- ZnSe (diamond-like, F-43m, Z = 4): conventional cell volume (lab-measured) 180.6 Å³
- LiH3C6O2 (P21/c, 48 atoms per cell, 298 K, diffraction): conventional cell volume (lab-measured) 471.5 Å³